Computed values

HSE06 gives BiRhZr (F4̄3m, No. 216) (on the lattice of ZrRhSb) a calculated minimum direct band gap of 2.143 eV. PBEsol predicts that AgAuAl2S4 (P2221) has a calculated minimum direct band gap of 1.209 eV. HSE06 predicts that BiF3 (Pnma) has a calculated minimum direct band gap of 6.000 eV. HSE06 predicts that LaNaS₄Sr₂ (P2/m, No. 10) has a calculated minimum direct band gap of 2.644 eV. HSE06 gives Al₂GaInN₄ (I4̄2m, No. 121) a calculated minimum direct band gap of 3.137 eV. r2SCAN predicts that C (carbon) (Fd3̄m, No. 227) (+4.5% shear strain between [110] and [001]) has a calculated minimum direct band gap of 5.079 eV. In experiments on unstrained C (Fd-3m), the smallest direct gap is 7.3 eV (ultraviolet reflectance with Kramers-Kronig analysis). vdW-DF2 gives Ag₂CaSe₂ (P3̄m1, No. 164) a calculated minimum direct band gap of 0.388 eV. SOGGA predicts that CuAlSe₂ (copper aluminum diselenide) (P4₂/m, No. 84) (+2.25% biaxial strain in the (001) plane, other dimensions held) has a calculated minimum direct band gap of 2.617 eV. In the lab, unstrained CuAlSe2 (I-42d) shows a band gap of 2.67 eV (295 K). HSEsol gives CaS₃Sn₂ (I4/mmm, No. 139) a calculated minimum direct band gap of 0.539 eV and a harmonic mean of the directional hole effective masses of 0.098 m_e. RS-DDH predicts that AcInOTe₂ (P4/nmm, No. 129) has a calculated minimum direct band gap of 1.030 eV. HSE06 predicts that CuInSe₃Sr (P2₁/m, No. 11) has a calculated minimum direct band gap of 1.099 eV. GW (G0W0 from HSE06) predicts that MgHg2Zn3S6 (P3m1) (at 0.5 GPa) has a calculated minimum direct band gap of 2.177 eV. evGW0@PBEsol gives AlMg₃O₆Sc (R3m, No. 160) a calculated minimum direct band gap of 5.779 eV. HSE06 gives Zn2PN3 (Cmc21) (+2.4% uniaxial strain along [100]) a calculated minimum direct band gap of 4.943 eV, a ΔE vs. the undeformed cell of 5.352 meV/atom and a longitudinal stress in uniaxial tension (+) or compression (−) of 6.743 GPa. DD-RSH-CAM+SOC gives Hf3SnO8 (C2/m) a calculated minimum direct band gap of 5.909 eV. r2SCAN+D3(BJ)-ATM gives the (100) facet of LaMgNO (Pca2₁, No. 29) (8.5 Å film) a calculated minimum direct band gap of 2.118 eV.